{"formula": "LaIrSi3", "sg": "I4mm", "case": "-2.25% biaxial strain in the (110) plane", "xc": "MACE-MPA-0 (machine-learned potential)", "remark": "without LO-TO splitting", "highest Γ-point phonon frequency [cm⁻¹]": 385}
{"formula": "NbRuCo2", "sg": "P4/mmm", "xc": "GGA-PBE", "remark": "without LO-TO splitting", "highest Γ-point phonon frequency [cm⁻¹]": 227}
{"formula": "cubic V2W", "sg": "Fd-3m", "xc": "GGA-PBE", "remark": "without LO-TO splitting", "highest Γ-point phonon frequency [cm⁻¹]": 456}
{"formula": "tetragonal Ag2KSbS4", "sg": "I-42m", "xc": "r2SCAN meta-GGA", "remark": "without LO-TO splitting", "highest Γ-point phonon frequency [cm⁻¹]": 373}
{"formula": "hcp hafnium metal", "sg": "P6_3/mmc", "case": "[1-100], [11-20] shear strain component = +4.5%", "xc": "r2SCAN meta-GGA", "remark": "without LO-TO splitting", "highest Γ-point phonon frequency [cm⁻¹]": 92}
{"formula": "tetragonal Cu2KSe2", "sg": "I4/mmm", "xc": "GGA-PBEsol", "remark": "without LO-TO splitting", "highest Γ-point phonon frequency [cm⁻¹]": 199}
{"formula": "caesium silver bismuth chloride double perovskite", "observed": "highest zone-centre phonon = 280 cm⁻¹ (single crystal, Raman spectroscopy at 532 nm)", "xc": "GGA-PBEsol", "remark": "without LO-TO splitting", "highest Γ-point phonon frequency [cm⁻¹]": 274}
{"formula": "trigonal PtCs2C2", "sg": "P-3m1", "observed": "highest zone-centre phonon = 1835 cm⁻¹ (powder, Raman)", "xc": "GGA-PBE", "remark": "without LO-TO splitting", "highest Γ-point phonon frequency [cm⁻¹]": 1785}
{"formula": "scheelite-type NaO4I", "observed": "highest zone-centre phonon = 847.3 cm⁻¹ (powder, 293 K, Raman)", "xc": "PET-OMAD-S (machine-learned potential)", "remark": "without LO-TO splitting", "highest Γ-point phonon frequency [cm⁻¹]": 790}
{"formula": "NbAlC", "sg": "P4/nmm", "xc": "SevenNet-0 (machine-learned potential)", "remark": "without LO-TO splitting", "highest Γ-point phonon frequency [cm⁻¹]": 509}
{"formula": "tetragonal NiCs2I6", "sg": "I4/mmm", "xc": "r2SCAN+rVV10", "remark": "without LO-TO splitting", "highest Γ-point phonon frequency [cm⁻¹]": 245}
{"formula": "titanium(III) nitride (TiN)", "case": "+1% strain along [001], no Poisson relaxation", "xc": "r2SCAN meta-GGA", "remark": "without LO-TO splitting", "highest Γ-point phonon frequency [cm⁻¹]": 518}
{"formula": "2H-carborundum", "case": "-1.5% strain along [0001], no Poisson relaxation", "observed": "unstrained SiC (3C (zinc blende), F-43m): highest zone-centre phonon = 797.5 cm⁻¹ (292 K, FTIR reflectance)", "xc": "DFT-LDA", "remark": "without LO-TO splitting", "highest Γ-point phonon frequency [cm⁻¹]": 872}
{"formula": "AlZrCN", "sg": "R3m", "xc": "GGA-PBEsol", "remark": "without LO-TO splitting", "highest Γ-point phonon frequency [cm⁻¹]": 677}
{"formula": "L12 Pb3Na", "xc": "GGA-PBEsol", "remark": "without LO-TO splitting", "highest Γ-point phonon frequency [cm⁻¹]": 145}
{"formula": "rock-salt RbBr", "sg": "Fm-3m", "observed": "RbBr (Fm-3m): highest zone-centre phonon = 88 cm⁻¹ (film, far-infrared transmission)", "xc": "GGA-PBE", "remark": "without LO-TO splitting", "highest Γ-point phonon frequency [cm⁻¹]": 77}